1. Ag2MnGaTe4 (I-4), double counting: fixed, kelvin: 600: PBEsol+DMFT at 600 K with a fixed double counting magnetic ions' share of the states at the poorer edge of the gap by DMFT, taken as 0 if there is no gap or a wide band sets it 0.0 %
2. α-Cr2O3, uniaxial strain ε = -1.5% along [0001]: LDA largest spin moment on one atom 2.699 μB [experimental value: unstrained Cr2O3 (corundum, R-3c): ordered moment 2.8 μB (for Cr, neutron diffraction)]
3. NaN3 (R-3m), at 2.5 GPa: LDA mean electron mass 1.45 electron masses
4. In2AlN3 (P-3m1): GW (G0W0 from PBEsol) calculated smallest direct gap 1.970 eV
5. SrAl2H8 (C2/m): HSE06 calculated least direct gap 5.15 eV, density 1.89 g/cm³, energy above competing phases 36 meV/atom
6. CoZnGe2 (P42/mnm): r²SCAN energy of formation 0.11 eV per atom
7. MnCrGa2 (Fm-3m), +2.25% shear strain between [110] and [001]: MACE-MPA-0 (machine-learned potential) energy relative to the unstrained cell 1.458 meV/atom, shear stress 1.460 GPa
8. Ni(OH)2 (P-3m1): r2SCAN+rVV10 density 4.11 g/cm³, energy above competing phases 7 meV/atom, cohesive energy 4.18 eV/atom [experimental value: density 3.946 g/cm³ (β)]
9. half-Heusler ZrCoAs: r²SCAN elastic constant C44 82.73 GPa, Poisson's ratio (Hill average) 0.269, longitudinal speed of sound in a polycrystal 6.085 km/s, transverse speed of sound in a polycrystal 3.421 km/s, elastic Debye temperature 447.0 K
10. SrZn2Ge2 (I4/mmm): r²SCAN density 5.96 g/cm³, energy above competing phases -14 meV/atom, cohesive energy 2.92 eV/atom, states at Fermi level 0.17 per eV per atom
11. NaSr2ReO6 (P21/c): DD-r2SCANH with spin-orbit coupling excess of the least direct gap over the band gap by DD-r2SCANH 0.11 eV
12. LaAuPb (F-43m): r²SCAN density 10.28 g/cm³, states at Fermi level 0.01 per eV per atom
13. In2TeSe2 (P61): r2SCAN+rVV10 net moment 0.00 μB per atom
14. LiPt2Bi3 (P-4m2): PBE energy of formation -0.31 eV per atom
15. Sr2CuO2Br2 (I4/mmm): r2SCAN linear response magnon bandwidth by linear response 469 meV, Curie-Weiss temperature by linear response -275 K, magnon speed by linear response 149.2 km/s, mean-field Néel temperature by linear response 402 K
16. SrPb (Cmcm): PBE energy of formation -0.55 eV per atom
17. Ag4TeO5 (P-1), -1% equibiaxial strain in (010): SevenNet-l3i5 (machine-learned potential) energy relative to the unstrained cell 0.801 meV/atom, mean in-plane stress, positive in tension -0.802 GPa
18. SrLaTiO4 (C2/m), u: 4.2, double counting: following, kelvin: 600: PBEsol+DMFT at 600 K with U = 4.2 eV magnetic ions' share of the states at the poorer edge of the gap by DMFT, taken as 0 if there is no gap or a wide band sets it 0.0 %
19. HfMoC (P3m1): r²SCAN lowest optical phonon at the zone centre (negative if imaginary) 122.6 cm⁻¹
20. La2Cu2Br (P-6m2): r²SCAN net moment 0.00 μB per atom
21. LiZn2BO4 (Pc): PET-OMAD rise of pressure for each kelvin at fixed volume and 300 K by a learned potential 2.79 MPa/K
22. B1 YBi: r²SCAN calculated band gap 0.00 eV [experimental value: band gap 0 eV (metallic, no gap)]
23. BaSrCo2O5 (P4/mbm): r2SCAN+U density 5.75 g/cm³
24. NaHgSb (F-43m): r²SCAN density 6.86 g/cm³, energy above competing phases 67 meV/atom, cohesive energy 1.65 eV/atom, states at Fermi level 0.02 per eV per atom